Computed values

crystal; space group; functional; remark; formation energy from the elements [eV/atom]; measured
Na4NbAlAs4; I222; r2SCAN; -; -0.62; -
2H-molybdenum ditelluride; P6_3/mmc; r2SCAN+rVV10; -; -0.31; MoTe2 (P21/m): formation enthalpy -84 kJ/mol (powder, 298.15 K, quoted from O'Hare and Hope)
Mn3CrSe8; R-3m; r2SCAN+rVV10; -; -0.69; -
Y8Ge3AsTe4; R-3m; r2SCAN+rVV10; -; -1.53; -
delta-NaAsSe2; -; revPBE; -; -0.53; -
CaAl2Te4; P4/nbm; PBEsol; -; -0.76; -
BaPdNiSi; R3m; LDA; -; -0.56; -
SrSnSe2; R-3m; LDA; doubtful: it includes the strain energy of another functional's geometry; -1.20; -
MgBeSn2As4; I-4; SOGGA11; -; -0.26; -
La2Mg4NiAg; Amm2; r2SCAN; -; -0.21; -
cesium calcium chloride; P4/mbm; MACE-MPA-0+D3(BJ) (machine-learned potential); doubtful; -2.54; -
Cs2Ag3H5; C2/m; r2SCAN+D4; doubtful: it includes the strain energy of another functional's geometry; -0.01; -